First-principles data

AlIrMnV [No. 216] by DFT (r2SCAN) => DOS(E$_{F}$) 0.11 per eV per atom
IrLa$_{2}$SrO$_{6}$ [No. 14] by r²SCAN shifted to the HSE06 gap => refractive index for 589 nm light polarised parallel to the b-axis 1.72, refractive index at 589 nm nearly normal to the ab plane 1.91, refractive index at 589 nm in a direction 7° from the a axis 2.14
Zn$_{3}$BeSe$_{4}$ [No. 160], antimony-on-selenium substitution (Sb$_\text{Se}$) (site 4 of 4), 1 out of 16 by rMS-RPBEl (remark: doubtful: it includes the strain energy of another functional's geometry) => substitution energy 2.54 eV
NiLaGe [No. 109] by DFT (r2SCAN) => cell parameter a 4.215 angstrom, unit-cell edge length c 14.27 angstrom, mass per unit volume 7.082 g/cc, mean nearest-neighbour (NN) spacing 2.643 angstrom [experimental value: a = 4.208 Å (single crystal, single-crystal X-ray diffraction)]
copper aluminum diselenide [No. 84] by r²SCAN+rVV10 shifted to the HSE06 gap => refractive index for 589 nm light polarised normal to the c axis 2.35, c-axis refractive index at 589 nm 2.42 [experimental value: CuAlSe2 (I-42d): refractive index = 2.4659 (at 5000 nm, in the basal plane), refractive index = 2.4533 (at 5000 nm, along c)]
Bi$_{3}$Ca$_{5}$O [No. 140] by hybrid DFT (HSE06) => calculated energy gap 0.00 eV
double perovskite NbHoSr$_{2}$O$_{6}$ by DFT (r2SCAN) => conduction-band Fröhlich electron–phonon coupling constant 2.79, electron polaron binding energy E$_{p}$ 204 meV, ⟨ħω_LO⟩ 71 meV
MgVO$_{5}$As [No. 19], temperature: 300 K by DFT (r2SCAN) => median mean free path Λ of thermal energy carriers 3.9 nm, median speed of heat-carrying phonons 2.1 km s⁻¹, median relaxation time τ of the heat carriers 2.0 ps
BeRb$_{2}$SiO$_{4}$ [No. 70] by r²SCAN shifted to the HSE06 gap => long-wavelength index of refraction 1.56, ion-clamped dielectric constant 2.45, refractive index at 589 nm 1.58, zero-frequency electronic birefringence Δn(0) 0.019, birefringence at 589 nm 0.020, Abbe number 72
Ag$_{3}$Pt$_{2}$ [No. 166], (10$\bar{1}$1) slab, 7.2 Å thick film by MS-PBEl => DOS within ~0.2 eV of E$_{F}$ 0.518 states/eV per atom
Zn$_{2}$PtNi$_{5}$ [No. 65] by DFT (r2SCAN) => closest Ni–Zn contact distance 2.48 angstrom, NN Ni–Ni separation 2.51 angstrom, closest Ni–Pt contact distance 2.57 angstrom
C16H17N3O3 [P-1] by r²SCAN+rVV10 shifted to the HSE06 gap => long-wavelength index of refraction 1.72, ion-clamped dielectric constant 2.97, refractive index at 589 nm 1.76, zero-frequency electronic birefringence Δn(0) 0.155, birefringence at 589 nm 0.180, Abbe number 26